{"formula": "hcp cadmium", "case": "(10-10)-plane biaxial strain: -0.75%", "xc": "RPBE+D3", "mean Fermi velocity [10⁵ m/s]": 11.82, "mean in-plane stress, positive in tension [GPa]": -0.404}
{"formula": "Cd1 Hg1 Se2", "sg": "P-4m2, tetragonal", "xc": "PET-OMAD-S (machine-learned potential)", "lowest optical phonon at the zone centre (negative if imaginary) [cm⁻¹]": 26.07}
{"formula": "Na2Al2O(BO3)2", "sg": "R3", "xc": "r2SCAN", "density [g/cm³]": 2.49, "cohesive energy [eV/atom]": 5.96, "experiment": "Na2Al2O(BO3)2 (trigonal, P-31c): density 2.532 g/cm³ (powder, calculated from X-ray cell, X-ray Rietveld refinement)"}
{"formula": "Ta1 V1 W2", "sg": "P4/mmm, tetragonal", "case": "in the TaNbW2 lattice", "xc": "r2SCAN", "density of states within about 0.2 eV of the Fermi level [states/eV per atom]": 0.877, "mean Fermi velocity [10⁵ m/s]": 5.203, "Drude plasma energy (mean over directions) [eV]": 7.169, "Drude plasma energy (in the basal plane) [eV]": 7.152, "Drude plasma energy (along c) [eV]": 7.204, "resistivity times mean free path, ρλ (mean over directions) [10⁻¹⁶ Ω m²]": 6.257}
{"formula": "Cs1 Mg1 Te3 Y1", "sg": "Cmcm, orthorhombic", "case": "element: Cs", "xc": "PBEsol, harmonic", "root-mean-square displacement of Cs along one axis at 298 K by PBEsol [Å]": 0.182}
{"formula": "gamma-CuBe", "xc": "r2SCAN", "volume [Å³ per atom]": 9.6, "experiment": "volume 9.82 Å³/atom (diffraction)"}
{"formula": "KAuSe", "sg": "Cmcm", "xc": "r2SCAN", "magnetic moment [μB per atom]": 0.00}
{"formula": "Co1 Fe1 Ni1 O4", "sg": "Imma, orthorhombic", "xc": "HSE06", "formation energy [eV per atom]": -1.52}